Simulation summary

compound, space group, system, theory, remark, result, lab value
BaPdWO6, "P312, #149", 600 K, r2SCAN, -, frequency at 50% cumulative lattice thermal conductivity for 100 nm grains 57 1/cm; frequency at 90% cumulative lattice thermal conductivity for 100 nm grains 236 1/cm, -
cubic HgTe, "F-43m, #216", -, B3LYP, -, elastic stiffness coefficient c33 44.7 GPa; elastic stiffness coefficient c44 20.5 GPa; elastic stiffness coefficient c66 20.5 GPa, C44 = 22.2 GPa
chalcopyrite MgSiAs2, -, "Bi atom occupying a Mg lattice site, 1 in every 16 substituted", HSE06, -, computed widest band gap in the vicinity of the Fermi level 0.951 eV; computed energy gap between occupied and unoccupied states 0.000 eV, undoped MgSiAs2 (I-42d): optical gap = 1.83 eV (at an unstated temperature)
Na5Nd4Si4O16F, "I-4, #82", H at an interstitial site, r2SCAN with HSE06 band edges, 4f levels left out, E(+/−) - E_VBM 4.16 eV; E_CBM - E(+/−) 2.16 eV, -
Hf2Ni3Rh3, "Pmmm, #47", -, r2SCAN, -, Bader partial charge averaged over Hf sites 1.70 e; Bader partial charge averaged over Ni sites -0.33 e; Bader partial charge averaged over Rh sites -0.81 e, -
Ba8Al3, "P-1, #2", -, r2SCAN, -, Fermi-level DOS projected onto Ba 5d orbitals (per eV per Ba atom) 0.37; Fermi-level DOS projected onto Al 3p orbitals (per eV per Al atom) 0.34, -
BaMgP2O7, "P21/c, #14", -, r2SCAN, -, G 34.6 GPa; Young's modulus E 87.9 GPa; Poisson's ratio (μ) 0.27; crystal density 3.73 g/cm³; modulus of hydrostatic compression 58.8 GPa; universal anisotropic index 1.3, -
FrFe(CO3)2, "R-3, #148", -, r2SCAN+U shifted to the HSE06 gap, -, n(0) 1.76; ε∞ 3.08; 589 nm refractive index 1.80; birefringence in the long-wavelength limit 0.198; refractive-index anisotropy at 589 nm 0.224; Abbe no. 19, -
AlCrMoO6, "P42nm, #102", -, r2SCAN+U and HSE06, -, maximum longitudinal piezoelectric modulus e 0.61 C m⁻²; maximum longitudinal piezoelectric strain coefficient 2.1 pC/N; largest shear piezoelectric modulus d 4.7 pC/N; absolute value of the hydrostatic piezoelectric charge coefficient 1.2 pC/N; effective g33 along the optimum direction 10.4 mV m/N; largest squared thickness coupling factor 0.5 %, -
Ba5V3O12F apatite, -, -, r2SCAN shifted to the HSE06 gap, -, direct absorption onset at α = 1 μm⁻¹ 5.71 eV; computed offset of the absorption onset above the band gap 0.02 eV; direct absorption onset at α = 10 μm⁻¹ 5.79 eV; direct contribution to the absorption coefficient at 589 nm 0.00 per μm; ideal solar conversion efficiency of a 0.5 micron thick PV cell without phonon-assisted absorption 0.0 %, -
CaSe4Br6, "P-1, #2", -, r2SCAN+rVV10, -, electron effective mass at 20° from the normal to the ac plane 0.63 m_e; electron effective mass at 18° from the a axis 1.6 m_e; effective electron mass along c* 12 m_e, -
Y8SiTe4S3, "R-3m, #166", -, r2SCAN+rVV10, -, normalized first moment of the occupied Te 5p projected density of states about EF -4.04 eV; number of 3p electrons per sulfur atom in filled states 4.6; normalized first moment of the occupied S 3p projected density of states about EF -5.48 eV, -